## monoclinic Cu<sub>2</sub>SiS<sub>3</sub>, +3% biaxial strain in the (001) plane
EV93 results
calculated smallest direct gap: 1.499 eV
expt.: unstrained Cu2SiS3 (Cc): band gap = 2.56 eV (powder)

## ZrCo<sub>2</sub>Si<sub>2</sub> (space group No. 139)
DFT-HSE06 results
calculated band gap: 0.00 eV

## KZrTe<sub>2</sub> (space group No. 160)
DFT-PBEsol results
density of states within about 0.2 eV of the Fermi level: 0.528 states/eV per atom
mean Fermi velocity: 4.186 10⁵ m/s

## PbAs<sub>2</sub>O<sub>6</sub> (space group No. 162)
r²SCAN shifted to the HSE06 gap results
refractive index at 589 nm (across c): 2.03
refractive index at 589 nm (along c): 2.06
expt.: refractive index = 2.2 (at 589 nm), refractive index = 2.2 (mean index, visible light)

## BaSrAu2Sb2 (space group P-3m1)
r²SCAN+rVV10 results
colour CIELAB (L*): 76
colour CIELAB (a*): -5
colour CIELAB (b*): 3
colour CIELAB (C*): 6

## Ag<sub>5</sub>AtF<sub>4</sub> (space group No. 12)
DFT-r2SCAN results
energy of formation: -0.96 eV per atom

## amorphous (ZnO)<sub>0.547</sub>(SiO<sub>2</sub>)<sub>0.335</sub>(In<sub>2</sub>O<sub>3</sub>)<sub>0.117</sub>
r²SCAN+rVV10 results
remark: a learned potential made the glass; this method failed its lab check; its conductivities tend to be low
Allen-Feldman thermal conductivity (100 K): 0.395 W/(m K)
Allen-Feldman thermal conductivity (150 K): 0.500 W/(m K)
Allen-Feldman thermal conductivity (200 K): 0.568 W/(m K)
Allen-Feldman thermal conductivity (250 K): 0.615 W/(m K)
Allen-Feldman thermal conductivity (400 K): 0.692 W/(m K)
Allen-Feldman thermal conductivity (500 K): 0.718 W/(m K)

## SrMgAg, thin (100)-oriented layer, about 9 Å thick (on the ordered crystal's own axes)
DFT-HSE06 results
calculated band gap: 0.00 eV

## MnPd<sub>9</sub>Zn<sub>2</sub> (space group No. 123)
DFT-r2SCAN results
mean Bader charge (Mn): 0.98 e
mean Bader charge (Pd): -0.24 e
mean Bader charge (Zn): 0.57 e

## LiSi<sub>2</sub>BO<sub>6</sub> (space group No. 72)
DFT-r2SCAN results
energy above hull: 13 meV/atom
cohesive energy: 6.25 eV/atom
density: 2.49 g/cm³

## alpha-quartz GeO<sub>2</sub>, Hf<sub>Ge</sub>-Y<sub>Ge</sub>
DFT-HSE06 results
remark: the host may rearrange around Hf_Ge–Y_Ge(+1); a lower state of Hf_Ge–Y_Ge(+1) may be missing; the host may rearrange around Hf_Ge–Y_Ge(+2)
transition level above valence band (+2/+1): 0.59 eV
transition level below conduction band (+2/+1): 4.88 eV

## CuNi<sub>2</sub>Se<sub>4</sub> (space group No. 65)
DFT-r2SCAN results
shear modulus: 32.0 GPa
Young's modulus: 85.2 GPa
Poisson ratio: 0.33
density: 6.48 g/cm³
hydrostatic bulk modulus: 84.4 GPa
universal anisotropy index: 0.10

## Ag5VS4Br2 (space group Amm2)
DFT-r2SCAN results
energy above hull: 17 meV/atom
cohesive energy: 3.26 eV/atom
density: 5.37 g/cm³

## In7Cr9S24 (space group Cm)
DFT-r2SCAN results
volume: 20.7 Å³ per atom

## amorphous Al<sub>0.9</sub>Si<sub>0.1</sub>O<sub>0.997</sub>N<sub>0.369</sub>
r²SCAN+rVV10 results
remark: a learned potential made the glass
Cahill-Pohl minimum thermal conductivity at 300 K: 1.5 W/(m K)
Cahill-Pohl minimum thermal conductivity at high temperature: 2.0 W/(m K)
longitudinal speed of sound: 8.43 km/s
transverse speed of sound: 4.76 km/s

## CsCuPS3 (space group P21/c)
r²SCAN+rVV10 results
mean Bader basin volume (Cs): 36.3 Å³
mean Bader basin volume (Cu): 14.6 Å³
mean Bader basin volume (P): 10.9 Å³
mean Bader basin volume (S): 29.5 Å³